Compound  Symmetry  Case  Method  Remark  Result  expt.
Zn2TeS  P-4m2  -  PBEsol  -  mean linear expansion coefficient α at room temperature 7.922 ppm/K; overall Grueneisen parameter (T = 300 K) 0.882; Cp (300 K) 94.32 J/(mol K); S at 298.15 K 142.44 J/(mol K)  -
KF  Fm-3m  -  PBE  -  mean linear expansion coefficient α at room temperature 36.28 ppm/K; overall Grueneisen parameter (T = 300 K) 1.626; Cp (300 K) 50.00 J/(mol K); S at 298.15 K 68.98 J/(mol K)  linear thermal expansion coefficient 30 10⁻⁶/K, Grüneisen parameter 1.52 (295 K, quoted experimental value), heat capacity 49 J/(mol K) (298 K), standard entropy 66.55 J/(mol K) (298 K)
Y2PS  P4/mmm  -  PET-OMAD-S (machine-learned potential)  -  mean linear expansion coefficient α at room temperature 7.979 ppm/K; overall Grueneisen parameter (T = 300 K) 1.262; Cp (300 K) 92.00 J/(mol K); S at 298.15 K 112.88 J/(mol K)  -
rock-salt CaO  Fm-3m  -  LDA  -  mean linear expansion coefficient α at room temperature 10.59 ppm/K; overall Grueneisen parameter (T = 300 K) 1.552; Cp (300 K) 42.22 J/(mol K); S at 298.15 K 38.36 J/(mol K)  linear thermal expansion coefficient 13.8 10⁻⁶/K (273 to 1973 K), Grüneisen parameter 1.19 (lime, 298 K), heat capacity 42.12 J/(mol K) (298 K), standard entropy 9.5 cal/(mol K) (cubic)
B1 NaH  -  at 3 GPa  PBEsol  -  mean linear expansion coefficient α at room temperature 21.82 ppm/K; overall Grueneisen parameter (T = 300 K) 1.067; Cp (300 K) 32.74 J/(mol K); S at 298.15 K 34.24 J/(mol K)  NaH (Fm-3m) at ambient pressure: linear thermal expansion coefficient 64 10⁻⁶/K (300 to 673 K), heat capacity 36.39 J/(mol K) (298 K), standard entropy 40 J/(mol K) (298.15 K, evaluated compilation)
CuAu-ordered Al0.5Ga0.5As  -  -  PBEsol  -  mean linear expansion coefficient α at room temperature 4.931 ppm/K; overall Grueneisen parameter (T = 300 K) 0.636; Cp (300 K) 45.44 J/(mol K); S at 298.15 K 60.78 J/(mol K)  -
CsCl-type CaCd  -  -  PBEsol  -  mean linear expansion coefficient α at room temperature 20.73 ppm/K; overall Grueneisen parameter (T = 300 K) 1.466; Cp (300 K) 50.78 J/(mol K); S at 298.15 K 89.80 J/(mol K)  -
ordered ZnTe0.25Se0.75  P-43m  -  PBEsol  -  mean linear expansion coefficient α at room temperature 7.676 ppm/K; overall Grueneisen parameter (T = 300 K) 0.842; Cp (300 K) 47.82 J/(mol K); S at 298.15 K 75.10 J/(mol K); optical anisotropy Δn (ne − no) 0.000  -
ordered NaBr0.5Cl0.5  P4/mmm  -  PET-OMAD-S (machine-learned potential)  -  mean linear expansion coefficient α at room temperature 43.05 ppm/K; overall Grueneisen parameter (T = 300 K) 1.779; Cp (300 K) 51.64 J/(mol K); S at 298.15 K 80.74 J/(mol K)  -
HgTe  F-43m  -  PBEsol  -  mean linear expansion coefficient α at room temperature 5.496 ppm/K; overall Grueneisen parameter (T = 300 K) 0.589; Cp (300 K) 49.14 J/(mol K); S at 298.15 K 106.44 J/(mol K)  linear thermal expansion coefficient 4.6 10⁻⁶/K (300 K), Grüneisen parameter -1.2 (zincblende, low-temperature limit, from thermal expansion), heat capacity 53.8 J/(mol K) (300 K), standard entropy 106.7 J/(mol K) (298 K)
α-KHF2  I4/mcm  -  PBEsol  doubtful  mean linear expansion coefficient α at room temperature 47.82 ppm/K; CTE perpendicular to c at room temperature 41.96 ppm/K; c-axis coefficient of thermal expansion (CTE) at room temperature 59.55 ppm/K; overall Grueneisen parameter (T = 300 K) 1.899; Cp (300 K) 75.72 J/(mol K); S at 298.15 K 102.56 J/(mol K)  heat capacity 76.96 J/(mol K) (298.15 K, National Bureau of Standards evaluation of calorimetric data), standard entropy 105 J/(mol K) (tetragonal)
galena (PbS)  Fm-3m  at 3 GPa  LDA  -  mean linear expansion coefficient α at room temperature 11.86 ppm/K; overall Grueneisen parameter (T = 300 K) 1.676; Cp (300 K) 48.74 J/(mol K); S at 298.15 K 82.76 J/(mol K)  PbS (Fm-3m) at ambient pressure: Grüneisen parameter 1.94 (298 K, from measured expansion, compressibility, heat capacity), heat capacity 11.82 cal/(mol K) (298 K), standard entropy 91.2 J/(mol K) (298.15 K, evaluated compilation); PbS (cubic, Fm-3m) at ambient pressure: linear thermal expansion coefficient 20.27 10⁻⁶/K (300 K)
HgAlGaS4  I-4  -  PET-OMAD-S (machine-learned potential)  -  mean linear expansion coefficient α at room temperature 9.144 ppm/K; overall Grueneisen parameter (T = 300 K) 0.650; Cp (300 K) 155.89 J/(mol K); S at 298.15 K 215.46 J/(mol K)  -
B3 BeTe  -  -  PET-OMAD-S (machine-learned potential)  -  mean linear expansion coefficient α at room temperature 7.022 ppm/K; overall Grueneisen parameter (T = 300 K) 0.798; Cp (300 K) 41.28 J/(mol K); S at 298.15 K 53.12 J/(mol K)  linear thermal expansion coefficient 7.66 10⁻⁶/K (300 K, handbook value)
rock-salt LiF  -  -  PET-OMAD-S (machine-learned potential)  -  mean linear expansion coefficient α at room temperature 33.45 ppm/K; overall Grueneisen parameter (T = 300 K) 1.892; Cp (300 K) 42.94 J/(mol K); S at 298.15 K 35.86 J/(mol K)  linear thermal expansion coefficient 37 10⁻⁶/K (273 to 373 K), Grüneisen parameter 1.64 (NaCl structure, 298 K, thermal expansion data), heat capacity 40.6 J/(mol K) (single crystal), standard entropy 35.9 J/(mol K) (cubic, 298 K)
half-Heusler VFeSb  -  -  PET-OMAD-S (machine-learned potential)  -  mean linear expansion coefficient α at room temperature 9.105 ppm/K; overall Grueneisen parameter (T = 300 K) 1.903; Cp (300 K) 69.15 J/(mol K); S at 298.15 K 84.36 J/(mol K)  -